Laboratory data

Na6MnCl8 (Fm-3m, Z = 4, diffraction) | experimental | cell volume V 1420 Å³
PdO (tetragonal, P42/mmc, 4 atoms per cell, 1968 measurement) | experimental | cell volume V 49 Å³
La10Ga5Br4 (I4/mcm, 76 atoms per cell, diffraction) | experimental | cell volume V 2190 Å³
LuB2C2 (P4/mbm, 10 atoms per cell, neutron powder diffraction) | experimental | cell volume V 98 Å³
MnGaGe (P4/nmm, Z = 2) | experimental | cell volume V 93 Å³
H7C3N6Cl (C2/m, Z = 8, diffraction) | experimental | cell volume V 1330 Å³
Cu2CdGeSe4 (Pmn21, Z = 2, diffraction) | experimental | cell volume V 370 Å³
TlBi (CsCl type, Pm-3m, Z = 1) | experimental | cell volume V 63 Å³
CoB (Pnma, Z = 4, Guinier powder XRD) | experimental | cell volume V 63 Å³
AlF3 (VF3 type, R-3c, hexagonal axes, 24 atoms per cell) | experimental | cell volume V 262 Å³
ErNiO3 (P21/c, 20 atoms per cell, diffraction) | experimental | cell volume V 210 Å³
NaMnSb (P4/nmm, Z = 2, neutron powder diffraction) | experimental | cell volume V 152 Å³
Cs2SnI6 (Fm-3m, Z = 4, 293 K, diffraction) | experimental | cell volume V 1570 Å³
Lu5Ir2 (C2/c, Z = 4, diffraction) | experimental | cell volume V 664 Å³
CaWO4 (scheelite, I41/a, Z = 4) | experimental | cell volume V 314 Å³
La4Sb3 (I-43d, 28 atoms per cell) | experimental | cell volume V 893 Å³
PIr2 (Fm-3m, 12 atoms per cell, diffraction) | experimental | cell volume V 170 Å³
Ba4Ti2Mn2O12 (12R, R-3m, hexagonal axes, Z = 3) | experimental | cell volume V 783 Å³
VH18CS2N3O14 (P31m, Z = 3, 295 K, diffraction) | experimental | cell volume V 1090 Å³
BaPrMn2O6 (P4/mmm, Z = 1, 295 K, powder neutron diffraction) | experimental | cell volume V 118 Å³
TaN (Fm-3m, Z = 4, powder) | experimental | cell volume V 83 Å³
Rb2NaScCl6 (elpasolite (cubic K2NaAlF6 type), Fm-3m, 40 atoms per cell, powder X-ray diffraction) | experimental | cell volume V 1110 Å³
BaPd5 (P6/mmm, 6 atoms per cell, quoted from Pearson's handbooks) | experimental | cell volume V 113 Å³
Pr2Te4O11 (C2/c, 68 atoms per cell, diffraction) | experimental | cell volume V 1040 Å³
Ba2NaCu3O6 (Fmmm, Z = 8, diffraction) | experimental | cell volume V 1390 Å³
Si3N4 (β, P63/m, 14 atoms per cell) | experimental | cell volume V 145 Å³
Nb4C3 (laitakarite type, R-3m, hexagonal axes, Z = 3) | experimental | cell volume V 257 Å³
EuSi2 (α-ThSi2 type, I41/amd, 12 atoms per cell, high-pressure high-temperature synthesised form, X-ray diffraction) | experimental | cell volume V 253 Å³
TiC (Fm-3m, 8 atoms per cell) | experimental | cell volume V 81 Å³
CsCeCuS3 (Cmcm, Z = 4, single crystal, 173 K, single-crystal X-ray diffraction) | experimental | cell volume V 631 Å³
Cs3Sc2Br9 (Cs3Cr2Cl9 type, P63/mmc, Z = 2, Guinier powder diffraction) | experimental | cell volume V 984 Å³
Sb6S2O15 (Ccc2, Z = 4, 296 K, diffraction) | experimental | cell volume V 1340 Å³